First-principles data

tetragonal Ag1 Mo1 Sc2 (P4/mmm) by r2SCAN meta-GGA => bare Drude plasma energy 4.27 eV, minimum principal-axis bare plasma energy ħω_p,min 3.76 eV, lowest plasmon excitation energy 11.51 eV, plasmonic figure of merit −ε′/ε″ at 633 nm 0.17, percentage of solar radiation absorbed by an opaque slab 39 %, T_lum (film thickness 10 nm) 28 %
AlWO4 (C2/m) by r2SCAN meta-GGA => magnetic moment 0.00 μ_B/atom
hexagonal Ag1 Ti1 Zn4 (P6/mmm) by r2SCAN meta-GGA => volume-normalized absorption cross section of a small nanosphere in water (400–700 nm) 15 μm²/μm³, volume-normalized absorption cross section of a small nanosphere in water (700–1350 nm) 6.9 μm²/μm³
tetragonal La1 N4 P1 Zn2 (I-42m) by r2SCAN meta-GGA => refractive index for light polarized perpendicular to the c axis 2.541, refractive index nc (E ∥ c) 2.434
PdVTe4 (Cm) by r2SCAN+rVV10 => net magnetic moment of the monolayer 1.1 μB per formula unit, layer thickness between outermost atomic planes 3.72 Å, centre-to-centre layer separation in the crystal 6.19 Å, min. interlayer contact length 3.66 Å
tetragonal La4 Mg2 O12 Ru1 Sr2 (I4/mmm) by r2SCAN meta-GGA => per-atom electron population of the occupied La(5d) states 1.2, band center ε_5d − EF of occupied La states -3.08 eV, per-atom electron population of the occupied La(4f) states 0.2, band center ε_4f − EF of occupied La states -2.30 eV, per-atom electron population of the occupied Ru(4d) states 5.9, band center ε_4d − EF of occupied Ru states -3.96 eV
KNaVO3 (C2/c) by r2SCAN+U => E_hull 20 meV atom⁻¹, crystal density 3.23 g cm⁻³
monoclinic O3 V2 (P21/c) by HSE06 hybrid DFT => computed energy gap 2.34 eV; vs measured: O3 V2 (C2/c): band gap 0.6 eV (at an unstated temperature)
MgP2 (Pna21), at 600 K by r2SCAN meta-GGA => lattice thermal conductivity (kL) 5.6 W/(m·K), phonon thermal conductivity of the isotopically pure crystal 5.6 W/(m·K), lattice thermal conductivity including grain-boundary scattering (100 nm grains) 3.4 W/(m·K), phonon thermal diffusivity Dph 3.3 mm²/s, constant-volume heat capacity 1.72 MJ/(m³ K), Cv-weighted anharmonic phonon linewidth as % of frequency 2.4
rhombohedral As1 Ca1 Hf1 P1 (R3m) by HSE06 hybrid DFT => computed energy gap 0.00 eV
BaRhAuSb2 (P4/nmm) by r2SCAN+rVV10 => L* (CIELAB colour) 71, redness (a*) 5, yellowness (b*) 2, CIELAB chroma C* 5
rhombohedral Ag4 In2 Mg1 Sr1 (R-3m) by r2SCAN meta-GGA => E_form -0.21 eV/atom